| Crystal | Symmetry | System | measured | Functional | Remark | Result |
|---|---|---|---|---|---|---|
| MnGaTaO6 | P42nm | - | - | r2SCAN+U and HSE06 | - | high-frequency dielectric constant 5.59; lattice contribution to the permittivity ε_latt 18.6; n 2.36; birefringence magnitude 0.151; sub-gap reflectivity R 0.164; electronic polarizability volume 13.4 Å³ per formula unit |
| C13H13ClN4O | P-1 | - | - | r2SCAN+rVV10 | - | Cl quadrupolar coupling magnitude 67.9 MHz; highest ν_NQR(Cl) 34.4 MHz |
| BaGeTeO6 | P312 | germanium on the tellurium site (Ge(Te)), in the growth limit that most favours this defect | - | r2SCAN with HSE06 band edges | - | formation energy at the VBM for charge state 0 3.88 eV; formation energy at the VBM for charge state -1 5.67 eV; formation energy at the VBM for charge state -2 8.09 eV |
| AgCu4Zn5 | P4/mmm | (110)-oriented surface, 6.0 Å slab | - | DFT-PBEsol | - | surface energy 1.39 J/m^2 |
| Cs2InVI6 | C2/m | - | - | r2SCAN+U+rVV10 | - | valence-band separation Ev1 − Ev2 within the VBM spin channel 0.42 eV |
| Ra2Cu3O4Cl2 | I4/mmm | - | - | DFT-r2SCAN | - | magnetization M 0.08 μB/atom |
| α-manganese molybdate | - | - | - | r2SCAN+U | - | valence-band separation Ev1 − Ev2 within the VBM spin channel 0.06 eV |
| LiCuThSe3 | Cmcm | - | - | DFT-r2SCAN | - | average electron effective mass 1.20 m₀ |
| BaMo2O3(PO4)(P2O7) | Cc | - | - | r2SCAN+U | - | elastic stiffness constant C11 90.8 GPa; elastic stiffness constant C12 31.3 GPa; elastic stiffness constant C13 34.8 GPa; elastic stiffness constant C22 101 GPa; elastic stiffness constant C23 27.3 GPa; elastic stiffness constant C33 160 GPa |
| ordered Sn0.25Ge0.75 | P-4m2 | isolated Sr solute atom | - | DFT-r2SCAN | it replaces Ge; with a chemical potential of 0.0 eV for the replaced atom | solution enthalpy referenced to the pure solute element 0.84 eV |
| Cr2O3 (0001) [R-3c]/BAs (110) [F-43m] stack | - | - | - | r2SCAN+rVV10 with HSE06 band edges | - | barrier height for holes going from Cr2O3 to BAs -1.74 eV; barrier height for electrons going from BAs to Cr2O3 1.05 eV |
| Rb2HgMnCl6 | Fm-3m | - | - | r2SCAN+U+rVV10 | - | average electron effective mass 0.32 m₀ |
| NaScSn2F8 | P-1 | - | - | r2SCAN+rVV10 | - | Sc quadrupolar coupling magnitude 16.4 MHz; highest ν_NQR(Sc) 3.26 MHz; Sn-site Vzz -22.1 ×10²¹ V/m²; asymmetry parameter η of the Sn EFG tensor 0.02 |
| hexagonal InGaO3 | P63/mmc | - | volume 11.42 Å³/atom (diffraction) | B3LYP | - | average volume per atom 11.8 Å³/atom |
| Sr2TiAlO6 | Fm-3m | - | - | MACE-MPA-0 (machine-learned potential) | - | ΔHf -3.03 eV per atom |
| Al3Y | Pm-3m | constrained to the Mg3Y lattice | - | WC | doubtful | ⟨vF⟩ 5.442 10⁵ m/s |